DFT results

When F1 K5 O16 Pr4 Si4 (space group No. 82) is calculated with r2SCAN, the average Bader volume per K atom is 17.5 Å3, the average Bader volume per Pr atom is 16.9 Å3, the average Bader volume per Si atom is 2.8 Å3, the average Bader volume per O atom is 15.3 Å3 and the average Bader volume per F atom is 13.1 Å3.

We ran r²SCAN with spin–orbit coupling on C<sub>6</sub>H<sub>4</sub>N<sub>3</sub>Cl (space group No. 2) and found that its band gap E<sub>g</sub> including spin-orbit coupling (r2SCAN) is 2.99 eV.

We ran PBEsol on a (110) slab of Fe-Pt-Pd compound Fe<sub>5</sub>PtPd<sub>4</sub> (space group No. 123) (7.6 Å slab) and found that its E<sub>surf</sub> is 2.27 J/m^2.

We ran r2SCAN on Rb8YBi7O16 (space group P2) (no spin) and found that its formation energy per atom is -1.60 eV per atom.

When strontium cobalt iridium oxide (SrCoIrO<sub>6</sub>) (space group No. 149) is calculated with r²SCAN+U (remark: without LO-TO splitting), the ω<sub>max</sub>(Γ) is 738 cm-1.

When sodium gold phosphide (Na<sub>2</sub>AuP) (space group No. 63) is calculated with r2SCAN, the atomic volume is 21.3 Å^3/atom.

We ran PET-OMat-S (machine-learned potential) on a (110) slab of Fe-Ni compound FeNi<sub>2</sub> (space group No. 139) (7.0 Å slab) and found that its E<sub>surf</sub> is 2.45 J/m^2.

When an arsenic vacancy defect (Vac<sub>As</sub>) in distorted antiperovskite Ca<sub>3</sub>AsN (at the defect's most favorable μ limit) is calculated with r²SCAN with HSE06 band edges (remark: further charges may be stable), the defect formation energy at mid-gap is 0.24 eV.

We ran r2SCAN on K2ZnSi2O6 (space group C2221) and found that its atomic volume is 14.2 Å^3/atom. In the lab, it shows a volume of 14.29 Å³/atom (293 K, diffraction).

When MgCd3S3Se (space group Pm) is calculated with r2SCAN, the unit-cell parameter a is 6.772 Å, the cell parameter along the b axis is 4.170 Å and the unit-cell parameter c is 7.226 Å.

We ran r2SCAN on Ni2PdB (space group Cmcm) and found that its unsigned quadrupole coupling constant (QCC) of Pd is 17.8 MHz, its highest zero-field quadrupole resonance frequency of the Pd nuclei is 5.15 MHz, its V<sub>zz</sub> at the B nucleus is 0.47 ×10²¹ V/m², its EFG asymmetry (B) is 0.87, its unsigned quadrupole coupling constant (QCC) of B is 0.464 MHz and its highest zero-field quadrupole resonance frequency of the B nuclei is 0.259 MHz.

When the Ca-Pd-Bi compound CaPd<sub>2</sub>Bi (space group No. 59) is calculated with r2SCAN, the ρλ figure of merit along the worst transport axis is 27.5 ×10⁻¹⁶ Ω m².

When tungsten on the hafnium site (W<sub>Hf</sub>) in α-hafnium tungstate is calculated with HSE06, the (+2/+1) double donor level above the valence band is 2.77 eV, the (+2/+1) double donor level below the conduction band is 2.67 eV, the (+1/0) donor level above the valence band is 3.42 eV, the donor ionization energy (+1/0) is 2.02 eV, the acceptor ionization energy (0/-1) is 4.19 eV and the (0/-1) acceptor level below the conduction band is 1.25 eV.

When strontium lanthanum oxide (SrLa<sub>2</sub>O<sub>4</sub>) (space group No. 63) is calculated with r2SCAN, the band gap pressure coefficient is -39.1 meV/GPa, the theoretical change in band gap per unit volumetric strain is 3.89 eV, the theoretical volume deformation potential of the minimum direct band gap is 3.48 eV and the bulk modulus of elasticity is 99.4 GPa.

When C22H18CuEr2N2O18 (space group No. 2) is calculated with r²SCAN+rVV10, the effective mass of holes at 20° to the b-axis is 17 mₑ and the hole effective mass m<sub>h</sub>* at 20° from the (100) normal is 35 mₑ.

When Ni2GeS3 (space group Cc) is calculated with r2SCAN, the V<sub>zz</sub> at the Ge nucleus is -4.82 ×10²¹ V/m², the EFG asymmetry (Ge) is 0.67, the unsigned quadrupole coupling constant (QCC) of Ge is 22.9 MHz and the highest zero-field quadrupole resonance frequency of the Ge nuclei is 3.67 MHz.